## TcIn15Al16Sb31Te (space group Cm, no. 8)
r2SCAN+rVV10 results
remark: the magnetic order is undecided
net magnetic moment μ: 0.02 Bohr magnetons per atom

## Y5Fe2Te2 (space group Cmcm, no. 63)
r2SCAN+rVV10 results
net magnetic moment μ: 0.00 Bohr magnetons per atom

## CaHgO2 (space group R-3m, no. 166), temperature: 300, grain: 20
Boltzmann equation in r2SCAN results
BTE-calculated mean phonon thermal conductivity κph at room temperature using the r²SCAN functional: 15.77 W/(m K)
lattice thermal conductivity along the least conductive direction at room temperature (BTE, r2SCAN): 13.90 W/(m K)
max/min LTC anisotropy at room temperature (DFT-r2SCAN + BTE): 1.40
mean relative phonon linewidth at room temperature (BTE, r2SCAN): 2.21 %
relative coherence contribution to the lattice thermal conductivity at room temperature (BTE, r2SCAN): 1.06 %
r2SCAN orientationally averaged lattice thermal conductivity κ_lat for 20 nm grains at room temperature: 5.6 W/(m K)

## Li2GeTe3 (space group Imm2, no. 44)
PET-OMat-S (machine-learned potential) results
atomic volume: 31.1 Å3/atom

## MgPd2In6 (space group C2/m)
r²SCAN results
unscreened intraband plasma energy: 5.85 eV
smallest eigenvalue of the unscreened plasma frequency tensor: 5.17 eV
lowest plasmon energy: 11.82 eV
plasmonic figure of merit −ε′/ε″ at 633 nm: 0.82
fraction of incident sunlight absorbed by an opaque specimen: 25 %
luminous transmittance of a 10 nm thick film: 18 %

## Pd8CuIn2 (space group C2/m, no. 12)
r²SCAN results
EFG Vzz (Cu): -0.13 ×10²¹ V/m²
Cu quadrupolar asymmetry parameter ηQ: 0.70
Cu quadrupolar coupling constant CQ (absolute value): 0.716 MHz
highest pure quadrupole resonance frequency of copper: 0.387 MHz
EFG Vzz (In): -4.92 ×10²¹ V/m²
In quadrupolar asymmetry parameter ηQ: 0.46

## MoS2 on HfSeS
HSE06 with r2SCAN's spin-orbit shift results
calculated energy gap of HfSeS: 1.411 eV
calculated energy gap of MoS2: 2.074 eV

## Ho3Cu4Ge4 (space group Immm, no. 71)
r²SCAN results
unscreened intraband plasma energy: 3.24 eV
smallest eigenvalue of the unscreened plasma frequency tensor: 2.57 eV
lowest plasmon energy: 15.99 eV
fraction of incident sunlight absorbed by an opaque specimen: 51 %
luminous transmittance of a 10 nm thick film: 27 %
spectral width of the hyperbolic regime: 0.00 eV

## amorphous 68HfO2·32SiO2
r2SCAN+rVV10 results
remark: a learned potential made the glass
⟨Z*⟩ of Hf: 4.82 e
⟨Z*⟩ of O: -2.19 e
⟨Z*⟩ of Si: 3.52 e

## ordered ZnTe0.25Se0.5S0.25 (space group I-42m, no. 121), at T = 300 K
r²SCAN results
lattice thermal conductivity: 13 W/(m K)
isotopically pure κph: 13 W/(m K)
phonon thermal conductivity for a grain size of 100 nm: 5.2 W/(m K)
thermal diffusivity α (lattice only): 7.5 mm²/s
volumetric heat capacity at constant volume: 1.68 MJ/(m³ K)
specific-heat-weighted anharmonic phonon linewidth in percent of frequency: 1.2

## (010) Ir4Al13 surface (space group C2/m, no. 12)
r²SCAN results
surface energy σ: 1.29 J m⁻²

## germanium telluride (space group Pnma, no. 62)
r2SCAN+rVV10 results
single-crystal elastic constant C44: 38.9 GPa
single-crystal elastic constant C55: 9.6 GPa
single-crystal elastic constant C66: 10.6 GPa

## La21Fe8C12Bi7 (space group Fm-3m)
r²SCAN results
atomic volume: 24.0 Å3/atom
experiment: volume 23.34 Å³/atom (293 K, diffraction)

## Sn3GeO8 (space group Immm)
r²SCAN results
average linear TEC at T = 1000 K: 6.4 10⁻⁶/K
average linear TEC at T = 1300 K: 6.5 10⁻⁶/K

## Sr3SmRhO6 (space group R-3c, no. 167)
r²SCAN results
remark: 4f levels left out
calculated VBM–CBM gap: 2.48 eV

## FeP2 (space group I4/mcm)
PET-OMat-S (machine-learned potential) results
lowest q = 0 optical phonon frequency ν_opt (minus sign if imaginary): 169.9 1/cm

## RbCuInBr6 (space group P1, no. 1)
r2SCAN+rVV10 results
net magnetic moment μ: 0.00 Bohr magnetons per atom

## La2YGa3Al2O12 (space group I41/acd), temperature: 300
r²SCAN results
largest principal value of the r2SCAN BTE lattice thermal conductivity tensor at room temperature: 7.47 W/(m K)
isotope-pure κph at room temperature, averaged over directions (BTE, r2SCAN): 6.87 W/(m K)
4-phonon to total scattering rate ratio for heat-carrying modes (phonon BTE, r2SCAN, 300 K): 3.4 %
phonon mean-free-path at a normalised accumulated thermal conductivity of 0.5 at room temperature (Peierls–Boltzmann equation, r²SCAN): 156.0 nm
BTE-calculated LTC along the a axis at room temperature using r2SCAN: 6.56 W/(m K)
κ_lat,b (300 K, BTE, r2SCAN): 6.56 W/(m K)

## Yb4Rh7Sb6 (space group Im-3m)
r²SCAN results
plasma frequency: 1.94 eV
square root of the mean-square Fermi velocity: 1.30 ×10⁵ m/s
resistivity–mean free path product (ρλ): 24.2 ×10⁻¹⁶ Ω m²
transport spin polarization Pt: 19 %

## C9H14CdKN3O10 (space group P-1, no. 2)
r2SCAN+rVV10 results
single-crystal elastic constant C44: 11.0 GPa
single-crystal elastic constant C55: 11.2 GPa
single-crystal elastic constant C66: 18.0 GPa
single-crystal elastic constant C14: 8.9 GPa
single-crystal elastic constant C15: 3.6 GPa
single-crystal elastic constant C16: 5.9 GPa

## 1L-InOCl/1L-HfS2
r2SCAN+rVV10 results
interlayer binding energy: 10.3 meV/Å²
separation between the two sheets: 3.31 Å
interface dipole energy: -0.0459 eV

## W3NbC4 (space group P-6m2, no. 187)
HISS results
calculated VBM–CBM gap: 0.00 eV

## Y3PdPtAgIn3 (space group P-6)
r²SCAN results
spectral width of the hyperbolic regime: 0.00 eV
average interband contribution to Im(ε) in the 800–2500 nm range: 26

## ordered Ti3Sn0.5Ge0.5N (space group C2/m, no. 12), superlattice with 2/2 periodicity
HISS+SOC results
calculated VBM–CBM gap: 0.00 eV

## MgPbSSe (space group P-6m2, no. 187), under biaxial strain of +1.6% in the (0001) plane
SCAN results
atomic volume: 23.8 Å3/atom

## calcium pyrovanadate (space group P-1, no. 2), neutral vanadium-site vacancy, Wyckoff position 2i (0.22, 0.95, 0.34), V-rich limit
r²SCAN results
unrelaxed defect formation energy: 16.70 eV
change in total magnetic moment: 1 μ_B

## Rb2BaMnI6 (space group R-3, no. 148)
r2SCAN+U+rVV10 results
Bader partial charge averaged over Rb sites: 0.85 e
Bader partial charge averaged over Ba sites: 1.49 e
Bader partial charge averaged over Mn sites: 1.25 e
Bader partial charge averaged over I sites: -0.74 e

## Ca4Cu4Si3 (space group Cmcm, no. 63)
r²SCAN results
optical dielectric constant (real part, 633 nm): -0.14
imaginary part of the dielectric constant at a wavelength of 633 nm: 18

## (100) Zn2GaPN4 surface (space group I-4, no. 82), 8.9 Å slab
HSE06 results
remark: doubtful: it includes the strain energy of another functional's geometry
surface energy σ: 2.89 J m⁻²

## SrFe3(P2O7)2 (space group P21/c), (100) surface, ending in half a plane of FeO2 over O
r2SCAN+U results
m_loc of the uppermost Fe sites: 3.25 μ_B

## Hf2Ta2C2AsP (space group P63mc)
r²SCAN results
K0: 217 GPa

## Fe4Co3Ni (space group I4/mmm, no. 139)
r²SCAN results
atomic volume: 11.4 Å3/atom